## film of In(101) on corundum-structured Al$_2$O$_3$(0001)
r2SCAN+rVV10 results
remark: this method failed a lab check: a work of adhesion's change between two substrates
work of separation: 0.75 J/m²
work of adhesion (at most twice the metal's surface energy): 0.75 J/m²
experimental value: In on Al2O3: work of adhesion 0.245 J/m² (liquid metal, sessile drop)

## 1L MoSSe (Se side down) supported on Ti$_3$C$_2$Cl$_2$
r2SCAN+rVV10 results
unrelaxed work of separation: 0.288 J/m²
spacing: 3.37 Å
work function of the contact: 4.54 eV
change of vacuum level on adding the sheet: 0.848 eV

## N$_{16}$W$_4$Y$_7$Zr in P-1, No. 2
DFT (r2SCAN) results
largest atomic moment: 0.16 μB
magnetisation: 0.00 T
lead of parallel spins over the best other order: -12.6 meV per magnetic atom

## I$_4$K$_2$O$_{20}$U$_3$ in P-1, No. 2
DFT (r2SCAN) results
elastic constant (C11): 95.8 GPa
elastic constant (C12): 11.1 GPa
elastic constant (C13): 16.2 GPa
elastic constant (C22): 34.6 GPa
elastic constant (C23): 14.5 GPa
elastic constant (C33): 41.6 GPa

## CmCoH$_4$ in Cmcm, No. 63
DFT (r2SCAN) results
energy above hull: 0.0 meV/atom
cohesive energy: 3.45 eV/atom
density: 9.88 g/cm³
net moment: 0.00 μB per formula unit
formation energy with spin-orbit coupling: -0.465 eV/atom

## CsNaS in P-6m2
DFT (PBEsol) results
volume: 31 Å³/atom
experimental value: CsNaS (P4/nmm): volume 30.43 Å³/atom (diffraction)

## K$_3$O$_4$Zn$_2$ in C2/c, No. 15
DFT (r2SCAN) results
field gradient Vzz (Zn): -2.59 ×10²¹ V/m²
field gradient's asymmetry (Zn): 0.61
quadrupole coupling size (Zn): 7.64 MHz
highest NQR line (Zn): 2.16 MHz

## Ag$_3$Ba$_2$Bi$_4$Sc in P-4m2, No. 115
r2SCAN+rVV10 results
states at the Fermi level per eV per atom of its element (Ba 5d): 0.43
states at the Fermi level per eV per atom of its element (Sc 3d): 1.70
states at the Fermi level per eV per atom of its element (Ag 4d): 0.031
states at the Fermi level per eV per atom of its element (Bi 6s): 0.026
states at the Fermi level per eV per atom of its element (Bi 6p): 0.19

## Cu$_6$FeGeS$_8$ in F-43m, No. 216
r2SCAN + spin-orbit coupling results
spin magnetisation: 0.10 T

## Al$_2$IrLa$_8$ in C2/m, No. 12
DFT (r2SCAN) results
plasma frequency: 2.39 eV
rms Fermi velocity: 2.76 ×10⁵ m/s
resistivity times mean free path: 25.2 ×10⁻¹⁶ Ω m²
lowest plasma frequency: 2.05 eV
highest plasma frequency: 2.74 eV
resistivity times mean free path along best axis: 20.2 ×10⁻¹⁶ Ω m²

## X2-Y2SiO5 in C2/c, interstitial Si
r2SCAN with HSE06 band edges results
zero phonon line (hole capture at charge -2): 5.02 eV
emission width at 300 K (hole capture at charge -2): 0.67 eV

## Ti0.75Hf0.25P2 in Pnma, random alloy
DFT (r2SCAN) results
mean nearest neighbour distances (Ti–P): 2.61 Å
mean nearest neighbour distances (Hf–P): 2.67 Å

## amorphous IGTO (In:Sn:Ga = 53:34:13)
r2SCAN+rVV10 results
remark: a learned potential made the glass
electronic dielectric constant: 4.29
static dielectric constant: 15.8

## MnO$_6$Y$_3$ in Cmc2$_1$, No. 36, for T = 300 K
r2SCAN+U results
lattice thermal conductivity (a): 3.3 W/(m K)
lattice thermal conductivity (b): 2.9 W/(m K)
lattice thermal conductivity (c): 3.7 W/(m K)

## HfTa2 in P63/mmc
PBEsol + spin-orbit coupling results
phonon-limited resistivity at 300 K: 100 μΩ cm

## CuFeGa$_2$Hf$_2$Ir$_2$ in P-4m2, No. 115
DFT (r2SCAN) results
resistivity times mean free path along worst axis: 17.1 ×10⁻¹⁶ Ω m²

## Br$_6$GaK$_2$Y in R3, No. 146
r2SCAN+rVV10 results
electrons per atom (filled shells, Br 4p): 5.5
band centre from the valence band top (filled shells, Br 4p): -2.10 eV

## P$_3$Sc$_2$Y$_2$Zr in P2$_1$/c, No. 14
r2SCAN+rVV10 results
remark: the magnetic order is undecided
largest atomic moment: 0.11 μB
magnetisation: 0.03 T
size of the spin polarisation at Fermi level: 5 %
lead of parallel spins over the best other order: 1 meV per magnetic atom

## AgP$_{15}$ in P-1, No. 2
r2SCAN+rVV10 with HSE06 band edges results
p type limit above valence band: -0.06 eV
n type limit below conduction band: 0.38 eV

## SrPdZnSb2 in P4/nmm
DFT (r2SCAN) results
mean Bader basin volume (Sr): 20.2 Å³
mean Bader basin volume (Pd): 23.1 Å³
mean Bader basin volume (Zn): 18.2 Å³
mean Bader basin volume (Sb): 29.8 Å³

## AlC$_3$Ti$_4$ in P6$_3$/mmc, No. 194
DFT (r2SCAN) results
plasma frequency: 3.02 eV
rms Fermi velocity: 4.35 ×10⁵ m/s
resistivity times mean free path: 23.8 ×10⁻¹⁶ Ω m²
lowest plasma frequency: 1.74 eV
highest plasma frequency: 3.49 eV
resistivity times mean free path along best axis: 18.0 ×10⁻¹⁶ Ω m²

## Sr3PbTe4 in Pm-3m
HSE06 with spin-orbit coupling results
excess of the least direct gap over the band gap by HSE06 with spin-orbit coupling: 0.02 eV
narrowing of HSE06's band gap by spin-orbit coupling: 1.19 eV

## HfZrBiAs in P-6m2
DFT (r2SCAN) results
interband ε2 (3 eV): 19
interband ε2 (5 eV): 9.4

## La2SeS2 in P-3m1
r2SCAN+rVV10 results
hole mass (in the ab plane): 0.75 m_e
hole mass (along c): 0.50 m_e